Simulation summary

We ran BLYP on La9Ni2Sn3 (space group P-3m1) and found that its mean density of states in a window of roughly ±0.4 eV centred on EF is 1.065 states/eV per atom.
When HfZn22 (space group Fd-3m) is calculated with r2SCAN, the mean atomic volume is 14.6 Å³/atom.
We ran r2SCAN on V_{P}–Zn_{In} in InP (indium phosphide) and found that its metastable (+/2+) defect level above the top of the valence band is 0.42 eV and its metastable (0/+) defect level above the top of the valence band is 0.00 eV.
We ran r2SCAN on MgZr2In3 (space group Cmmm) and found that its unscreened free-electron (Drude) plasma energy is 4.16 eV, its lowest principal unscreened plasma frequency is 3.58 eV, its ħω of the lowest plasmon is 13.56 eV, its opaque-surface solar absorptance α_sol is 47 %, its visible light transmittance of a 10 nm film is 21 % and its hyperbolic bandwidth is 0.00 eV.
When CsRb3KHg (space group P21/m) is calculated with r2SCAN, the absolute local spin moment on Hg including SOC is 0.16 μ_B.
We ran r2SCAN+U on NiTh(BO3)2 (space group R-3) and found that its calculated E_gap is 4.38 eV.
When BaNi3Sb2 (space group C2/m) is calculated with r2SCAN, the DOS at EF with SOC is 0.61 per eV per atom.
When Lu2InSe (space group R-3m) is calculated with PBEsol, the mean density of states in a window of roughly ±0.2 eV centred on EF is 0.446 states/eV per atom, the ⟨vF⟩ is 5.071 10⁵ m/s, the G_VRH is 36.42 GPa, the modulus of elasticity (Hill average) is 93.88 GPa, the single-crystal elastic constant C11 is 119.3 GPa and the single-crystal elastic constant C12 is 33.90 GPa.
When Sc6Ag2Al (space group Immm) is calculated with r2SCAN, the average Bader charge of Sc is 1.10 e, the average Bader charge of Ag is -2.06 e and the average Bader charge of Al is -2.47 e.
We ran r2SCAN+rVV10 with HSE06 band edges on the Al_{Cu} defect in CuCdAlTe3 (space group Cm) (growth conditions most conducive to defect formation) and found that its E_form at the VBM (q = +2) is 0.23 eV, its E_form at the VBM (q = 0) is 2.42 eV, its E_form at the VBM (q = -1) is 4.49 eV and its E_form at the VBM (q = -2) is 5.93 eV.
When CsLiSO3·2H2O (space group Cm) is calculated with r2SCAN, the εs is 5.7.
We ran r2SCAN on Mo2Cr3B2 (space group C2/m) and found that its PDOS(EF) of molybdenum 4d orbitals per eV per atom of Mo is 0.59, its PDOS(EF) of chromium 3d orbitals per eV per atom of Cr is 0.68 and its PDOS(EF) of boron 2p orbitals per eV per atom of B is 0.057.
When Sc4RhAgGa2 (space group R-3m) is calculated with r2SCAN, the 400–700 nm absorption cross section per volume of a sphere in water in the small-particle limit is 17 μm²/μm³ and the 700–1350 nm absorption cross section per volume of a sphere in water in the small-particle limit is 9.8 μm²/μm³.
When Y2Pt3PdSi2 (space group P3m1) (same cell size and shape as Y2Pt3PdGa2) is calculated with r2SCAN, the electron-phonon resistivity at 300 K is 22.4 micro-ohm cm.
Measurements on CrNb3S6 (P6322) find a saturation moment per atom of 0.29 μB (sqrt3 x sqrt3 Cr-intercalated 2H-NbS2, 4.2 K, M(H) magnetometry). When CrNb3S6 (space group P6322) is calculated with r2SCAN+SOC, the MAE per unit volume is -0.13 MJ/m³, the magneto-crystalline anisotropy energy E_MCA is -0.15 meV per magnetic atom and the spin magnetization is 0.20 T.
When holes in Cd2P2O7 (space group P-1) is calculated with r2SCAN+SOC, the S (900 K, doping 1e+18 cm⁻³) is 794 uV/K, the S (900 K, doping 1e+19 cm⁻³) is 596 uV/K, the S (900 K, doping 1e+20 cm⁻³) is 398 uV/K and the S (900 K, doping 1e+21 cm⁻³) is 202 uV/K.
We ran LDA on C4H6N2S2Sn (space group Pmmn) and found that its calculated minimum direct band gap is 3.790 eV.
When HfIrCoIn (space group F-43m) is calculated with PBEsol+SOC, the mean density of states in a window of roughly ±0.2 eV centred on EF is 0.392 states/eV per atom, the highest spin moment of any atom is 0.948 μ_B and the maximum magnitude of the site-projected orbital moment is 0.032 μ_B.
We ran r2SCAN+SOC on TlCuTiSe3 (space group P21/m) and found that its spin-splitting energy ΔE (VB) is 0.00 meV, its valence-band spin-splitting coefficient α is 0.00 eV Å, its spin splitting ΔCB is 0.00 meV and its k-linear conduction-band spin-splitting coefficient is 0.00 eV Å.
We ran HSE06 on ordered W0.5Mo0.5F3 (space group R-3) and found that its magnitude of the largest Mo magnetic moment within atomic spheres is 1.73 μ_B and its magnitude of the largest W magnetic moment within atomic spheres is 1.50 μ_B.
When Bi6RuO12 (space group R-3) is calculated with r2SCAN (remark: the magnetic order is undecided), the net spin moment is 0.11 Bohr magnetons per atom.
When CaPtZn2Si (space group Imm2) is calculated with r2SCAN, the hyperbolic bandwidth is 0.00 eV and the average interband dielectric loss factor ε″ over the 800–2500 nm band is 32.
When a-Ta0.5Bi0.34Ti0.16O2.08 is calculated with r2SCAN+rVV10 (remark: a learned potential made the glass), the mass density (ρ) is 7.751 g cm⁻³, the tensile modulus is 76.1 GPa, the average number of nearest neighbors per cation is 5.80, the mean bond distance is 2.092 angstrom and the energy of formation is -2.63 eV atom⁻¹.
We ran r2SCAN on K2(HF)4(HF2)F (space group P21/c) and found that its vibrational free energy at 50 K is 123 meV per atom, its vibrational free energy at 100 K is 120 meV per atom, its vibrational free energy at 200 K is 107 meV per atom, its vibrational free energy at 298 K is 86 meV per atom, its vibrational free energy at 600 K is -7 meV per atom and its vibrational free energy at 1000 K is -178 meV per atom.